| compound | space group | case | method | remark | result | experiment |
|---|---|---|---|---|---|---|
| Sc2HfCo3 | P4/mmm | - | DFT (r2SCAN) | - | sizes of spin moments (with spin-orbit coupling, Sc) 0.34 μB; sizes of spin moments (with spin-orbit coupling, Hf) 0.26 μB; sizes of spin moments (with spin-orbit coupling, Co) 1.19 μB; net spin moment (with spin-orbit coupling) 1.32 μB per formula unit | - |
| Ti3VRh12 | P4/mmm | - | DFT (r2SCAN) | - | absorption of a small sphere in water (400 to 700 nm) 6.2 μm²/μm³; absorption of a small sphere in water (700 to 1350 nm) 2.5 μm²/μm³ | - |
| tetragonal Hf3Si2(100)/tetragonal ZrO2(001) Schottky contact | - | - | r2SCAN+rVV10 with HSE06 band edges | this method failed a lab check: a barrier's change between two metals on one substrate | electron barrier 1.19 eV; hole barrier 4.50 eV | - |
| ZrCo3B2 | R-3m | - | DFT (r2SCAN) | metallic, and in good metals electrons carry most of the heat | bulk over shear modulus 1.72; longitudinal sound speed 7.63 km/s; transverse sound speed 4.37 km/s; mean sound speed 4.85 km/s; Debye temperature 670 K; minimum lattice thermal conductivity 2.0 W/(m K) | - |
| BaMgAlGe2 | I-4m2 | - | DFT (r2SCAN) | - | reflectance (450 nm) 54 %; reflectance (550 nm) 49 %; reflectance (633 nm) 45 %; reflectance (650 nm) 44 % | - |
| Ag3PO4 | P-3m1 | -0.5% uniaxial strain along [11-20] | PET-OMAD-S (machine-learned potential) | - | volume 13.5 Å³/atom | unstrained Ag3PO4 (P-43n): volume = 13.68 Å³/atom (diffraction) |
| B2NP | I-42d | -3.6% biaxial strain in the (001) plane | DFT-PBEsol | - | calculated smallest direct gap 2.642 eV | - |
| Na5AgAs2 | P63/mmc | - | hybrid DFT (HSE06) | - | calculated least direct gap 0.90 eV; calculated band gap with spin-orbit coupling 0.82 eV | - |
| 2D heterostructure SnSe2/Mo0.25W0.75Te2 | - | - | r2SCAN+rVV10 with HSE06 band edges | unreliable, as it has next to no gap; this method failed a lab check: barrier for holes | hole barrier from the lower sheet into the upper 1.307 eV | - |
| Ca2Zr2N2S3 | C2/m | - | DFT (r2SCAN) | - | energy of formation -2.06 eV/atom | - |
| Cu3Ti2Ta2O12 | C2/m | - | hybrid DFT (HSE06) | - | calculated band gap 3.25 eV | - |
| LaAgZnF6 | P42nm | - | DFT (r2SCAN) | has imaginary modes; without LO-TO splitting | top optical phonon 498 cm-1 | - |
| Na2Ba3Pd | Cmmm | - | DFT (r2SCAN) | - | states at the Fermi level per eV per atom of its element (Ba 5d) 0.76; states at the Fermi level per eV per atom of its element (Pd 4d) 0.042 | - |
| Sr6YGa(BO3)6 | R-3 | conduction electrons | r2SCAN with spin–orbit coupling | - | Seebeck coefficient at 300 K (doping 1e+18 per cm³) -414 μV/K; Seebeck coefficient at 300 K (doping 1e+19 per cm³) -222 μV/K; Seebeck coefficient at 300 K (doping 1e+20 per cm³) -74 μV/K | - |
| HfZrO4 | Pc | tungsten–gallium complex (W_Hf–Ga_Hf), an ordered alloy | DFT (r2SCAN) | some electrons of Ga_Hf–W_Hf(-4) may be the host's own; a level of Ga_Hf–W_Hf may be missing | metastable transition level above valence band (-3/-4) 4.21 eV; metastable transition level above valence band (-4/-5) 4.70 eV | - |
| Ag2CdGeTeSe3 | Cm | - | r2SCAN+rVV10 | - | density 5.84 g/cm³; energy above competing phases 40 meV/atom; cohesive energy 3.08 eV/atom | - |